ScO2 (space group C2/m), -2.4% biaxial strain in the (001) plane | DFT-PBEsol | mean atomic volume 10.1 Å^3/atom
H3PS4 (space group Cm) | MACE-MPA-0+D3(BJ) (machine-learned potential) | mean atomic volume 19.3 Å^3/atom
F2NpO2 (space group R-3m) | r2SCAN+rVV10 | mean atomic volume 15.1 Å^3/atom
half-Heusler HfIrBi (space group F-43m) | MACE-MPA-0 (machine-learned potential) | mean atomic volume 22.6 Å^3/atom
Br5InPbZn (space group C2/c) | r2SCAN+rVV10 | mean atomic volume 34.4 Å^3/atom
Ti12Mn12C5 (space group F-43m) | DFT-r2SCAN | mean atomic volume 13.3 Å^3/atom
MgMn2O4 (space group Cc) | r2SCAN+U | mean atomic volume 10.7 Å^3/atom; vs lab value: MgMn2O4 (I41/amd): volume 10.88 Å³/atom (diffraction)
Ag2Bi2Na3Rb (space group Pm) | DFT-r2SCAN | mean atomic volume 30.8 Å^3/atom
MnPtCu2 (space group I4/mmm), +4.5% uniaxial strain along [110] | DFT-HSE06 | mean atomic volume 13.9 Å^3/atom
HfPd7Sb2 (space group I4/mmm) | DFT-r2SCAN | mean atomic volume 17.9 Å^3/atom
Mo3Ti (space group Immm) | r2SCAN+SOC | mean atomic volume 15.6 Å^3/atom
ReSi2 (space group P6222) | DFT-r2SCAN | mean atomic volume 13.1 Å^3/atom; vs lab value: ReSi2 (I4/mmm): volume 12.58 Å³/atom (diffraction)
CoFe2 (space group Cmmm) | DFT-r2SCAN | mean atomic volume 11.4 Å^3/atom
Sc2HfInC (space group P4/mmm) | DFT-PBEsol | mean atomic volume 18.0 Å^3/atom
Al4PtSr2Zn3 (space group P-4m2) | DFT-r2SCAN | mean atomic volume 20.4 Å^3/atom
K2Na2S4U (space group C2/m) | r2SCAN+rVV10 | mean atomic volume 28.6 Å^3/atom
F6LiP (space group R-3) | r2SCAN+rVV10 | mean atomic volume 10.2 Å^3/atom
CoGeSiV (space group P21/m), superlattice period 2 + 2 | DFT-PBEsol | mean atomic volume 12.6 Å^3/atom
MoZnAl2 (space group I4/mmm) | DFT-r2SCAN | mean atomic volume 14.6 Å^3/atom
O4PbZr (space group I41md) | MACE-MPA-0 (machine-learned potential) | mean atomic volume 14.1 Å^3/atom
Al2AsB2InSb4 (space group Imm2) | MACE-MPA-0 (machine-learned potential) | mean atomic volume 24.5 Å^3/atom
AgO2Sc (space group P63/mmc), at 12 GPa | DFT-r2SCAN | mean atomic volume 12.8 Å^3/atom
Cu3O16P4Sr3 (space group C2/c) | DFT-r2SCAN | mean atomic volume 13.2 Å^3/atom
Al3IrZr2 (space group P63/mmc) | DFT-r2SCAN | mean atomic volume 17.0 Å^3/atom